According to r2SCAN meta-GGA, Sr$_5$InAl$_2$ in I4/mcm has an energy of formation of -0.28 eV per atom.
According to r2SCAN meta-GGA, LaCu$_2$Sb$_2$ in Cmcm has an electrons per atom (filled shells, La 5d) of 2.3, a band centre from the Fermi level (filled shells, La 5d) of -2.66 eV, an electrons per atom (filled shells, La 4f) of 0.2, a band centre from the Fermi level (filled shells, La 4f) of -1.73 eV, an electrons per atom (filled shells, Cu 3d) of 9.8 and a band centre from the Fermi level (filled shells, Cu 3d) of -3.02 eV.
According to r²SCAN+rVV10, Ba2MnInTe5 in Cmc21 has a net moment of 0.44 μB per atom.
At the r²SCAN+SOC level, TaRu$_5$Si$_4$ in P4/mmm (under 4 GPa pressure) shows a theoretical band gap of 0.00 eV.
At the r²SCAN+rVV10 level, monoclinic NbTe$_2$ shows a highest phonon frequency of 275 cm-1, a mean phonon frequency of 137 cm-1, a Debye temperature of the mean phonon frequency of 263 K, a widest phonon gap of 23 cm-1, a zero point energy of 25.5 meV/atom and an isochoric specific heat at 298 K of 0.206 J/(g K).
According to r²SCAN + SOC, holes in hexagonal WSi$_2$ in P6$_2$22 (remark: The undoped crystal's own electrons and holes change the coefficient by 10 μV/K or more up to 10¹⁹ per cm³ at 300 K, up to 10²⁰ at 600 K and up to 10²⁰ at 900 K, and the second set's often at heavier doping and lower temperature too. Those values, of which some even have their sign reversed, hang on the gap, and on giving electrons and holes the same relaxation time. HSE06 gives these bands a gap of 0.41 eV) has a Seebeck coefficient at 900 K (doping 1e+18 per cm³) of 8 μV/K, a Seebeck coefficient at 900 K (doping 1e+19 per cm³) of 21 μV/K, a Seebeck coefficient at 900 K (doping 1e+20 per cm³) of 122 μV/K and a Seebeck coefficient at 900 K (doping 1e+21 per cm³) of 120 μV/K.
At the DFT (PBEsol) level, substitutional Er on the Y site in scheelite-type YVO$_4$ in I4$_1$/a (substitution level 1/8) shows a lattice constant a of 5.004 Å, a lattice constant c of 11.12 Å, a mean distance from the doped site to its 8 nearest neighbours of 2.341 Å and a change in volume per atom of -0.167 %.
When As (R-3m) is measured, the bulk modulus is 41.2 GPa (single crystal, single-crystal X-ray diffraction in helium at room temperature). According to r²SCANh, gray As in R$\bar{3}$m (remark: it relaxed far from the starting structure) has a bulk modulus of 21 GPa.